According to r2SCAN, UO3 (Pnma) has an energy of formation of -3.23 eV/atom. As measured, UO3 (γ) has a formation enthalpy of -1223.8 kJ/mol (298.15 K).

According to r2SCAN, PtMoHf₆ (I4/mmm) has a shear modulus of 56.8 GPa, a Young's modulus of 149 GPa, a Poisson ratio of 0.31, a density of 14.1 g/cm³, a hydrostatic bulk modulus of 128 GPa and a universal anisotropy index of 0.36.

At the PET-OMAD-S (machine-learned potential) level, Al₃Ga₂Sc₃As₈ (Cmm2) shows a volume of 24.6 Å³/atom.

At the PET-MAD-S 1.6 (machine-learned potential) level, a cadmium-for-zinc substitution (CdZn) in Zn₂PdPt₅ (Pbam) (1/8 substitution) shows a substitution energy of 0.61 eV.

According to r2SCAN+rVV10, PdRb₄As₂S₈ (P1̄) has an elastic constant (C45) of 0.5 GPa, an elastic constant (C46) of 1.3 GPa and an elastic constant (C56) of -2.0 GPa.

At the r2SCAN+rVV10 level, C₁₅H₁₅FN₂O₃ (P1̄) shows an electron mass (along a) of 2.4 m_e.

According to r2SCAN shifted to the HSE06 gap+SOC, ordered ZnTe₀.₈Se₀.₂ (P3m1) has a calculated onset above band gap of 0.49 eV, an onset of direct absorption at 10 per μm of 3.43 eV, a direct absorption at 589 nm of 1.1 per μm and an efficiency of an ideal solar cell 0.5 μm thick by direct absorption of 18.2 %.

At the r2SCAN+rVV10 level, the (101) surface of Zr3SnO8 (Fmm2) shows a surface energy of 1.46 J/m2.

At the r2SCAN level, RhAlBaO₄ (P2₁/m) shows a volume of 13.3 Å³/atom.

At the mBEEF level, Zn₂SiO₄ (zinc orthosilicate) (I4̄2m) shows a volume of 12.6 Å³/atom. In the lab, Zn2SiO4 (R-3) shows a volume of 12.46 Å³/atom (diffraction).

According to r2SCAN+U, MnMgO₄ (C222₁) has an interband ε2 (3 eV) of 2.1 and an interband ε2 (5 eV) of 5.5.

According to HSE06, Zn2STe (R3m) has a calculated widest gap near the Fermi level of 1.269 eV and a calculated gap between filled and empty levels of 1.269 eV. Experiment gives ZnS0.5Te0.5 (alloy) a band gap of 2.36 eV.

At the MGGAC level, AlGaPdRu (Pmmm) shows a density of states within about 0.4 eV of the Fermi level of 0.283 states/eV per atom.

At the r2SCAN+rVV10 level, CrO₂ (100)/Y₂O₃ (110) shows a shortest distance across of 1.77 Å and an interface dipole of 2.58 eV.

At the r2SCAN level, CrZrB (P4/nmm) shows a net moment of 0.00 μB/atom.

At the r2SCAN+rVV10 level, Cd₂RbCsSb₂ (P3̄m1) shows a mean Bader basin volume (Cs) of 41.6 Å³, a mean Bader basin volume (Rb) of 30.2 Å³, a mean Bader basin volume (Cd) of 30.2 Å³ and a mean Bader basin volume (Sb) of 47.8 Å³.

At the r2SCAN level, Sn₄Cu₃NiCa₂ (P4̄m2) shows a field gradient Vzz (Ca) of 0.63 ×10²¹ V/m², a field gradient's asymmetry (Ca) of 0.48, a quadrupole coupling size (Ca) of 0.624 MHz and a highest NQR line (Ca) of 0.130 MHz.

At the r2SCAN+rVV10 level, TiSi₂ (001) [Cmcm]/Mo₃Si (100), lattice match 2 shows a work of separation of 3.75 J/m², a shortest distance across of 2.40 Å and a contact potential of 0.501 eV.

According to r2SCAN+U, VIn₂NaF₆ (R3̄m) has an electron mass (in the ab plane) of 13 m_e and an electron mass (along c) of 29 m_e.

At the r2SCAN level, alarsite (aluminum orthoarsenate) shows an electronic permittivity by r2SCAN of 2.56.

At the r2SCAN+rVV10 level, Mg₂LaSb₂ (I4/mmm) shows a calculated band gap with spin-orbit coupling of 0.00 eV.

According to r2SCAN, MgGa2TiO6 (Pna21) has a calculated band gap of 3.70 eV.

According to r2SCAN, Ge substituting for Al (next to 2 Al, 6 Co and 4 Ni) in CoNiAl (I41md) (12.5% Ge) has a density of states within about 0.4 eV of the Fermi level of 0.608 states/eV per atom, a spin polarisation near the Fermi level of -34.33 %, a net spin moment of the cell of 13.4 μB and a largest spin moment on one atom of 1.757 μB.

At the r2SCAN+rVV10 shifted to the HSE06 gap level, TcKBr₅ (P1̄) shows a calculated onset above band gap of 0.32 eV, an onset of direct absorption at 10 per μm of 2.47 eV, a direct absorption at 589 nm of 0.89 per μm and an efficiency of an ideal solar cell 0.5 μm thick by direct absorption of 18.4 %.

At the r2SCAN level, Tl₂WOF₅ (I4mm) shows an energy of formation of -2.30 eV/atom.

According to r2SCAN, Ga₂Ni₄La₂Sr (C2/m) has an electrons per atom (filled shells, La 5d) of 2.4, a band centre from the Fermi level (filled shells, La 5d) of -2.02 eV, an electrons per atom (filled shells, La 4f) of 0.2, a band centre from the Fermi level (filled shells, La 4f) of -1.52 eV, an electrons per atom (filled shells, Ni 3d) of 8.9 and a band centre from the Fermi level (filled shells, Ni 3d) of -1.80 eV.

At the SevenNet-0 (machine-learned potential) level, AuPtCa₂P₂ (P6̄m2) ((001) plane strained biaxially by +3%) shows a lowest optical phonon at the zone centre (negative if imaginary) of 25.14 cm⁻¹.

At the r2SCAN with HSE06 band edges level, Ga vacancy in GaAlN2 (Pmc21) shows an emission width at 300 K (electron capture at charge -2) of 0.49 eV.

At the r2SCAN level, ZnTa₄Si (P4/mcc) shows a plasma frequency of 3.49 eV, a rms Fermi velocity of 3.71 ×10⁵ m/s, a resistivity times mean free path of 15.6 ×10⁻¹⁶ Ω m², a lowest plasma frequency of 3.07 eV, a highest plasma frequency of 4.19 eV and a resistivity times mean free path along best axis of 11.1 ×10⁻¹⁶ Ω m².

At the optB88-vdW level, the (100) surface of In2GaAl2As5 (C2) (9.2 Å film) (remark: doubtful: it includes the strain energy of another functional's geometry) shows a surface energy of 0.88 J/m2.

According to r2SCAN, P₂O₅ (phosphoric anhydride) (C2) has a volume of 12.4 Å³/atom. As measured, P2O5 (Pnma) has a volume of 11.50 Å³/atom (233 K, diffraction).

At the r2SCAN level, Sr2PdGa5 (Cmcm) shows a mean Bader charge (Sr) of 1.36 e, a mean Bader charge (Pd) of -1.04 e and a mean Bader charge (Ga) of -0.33 e.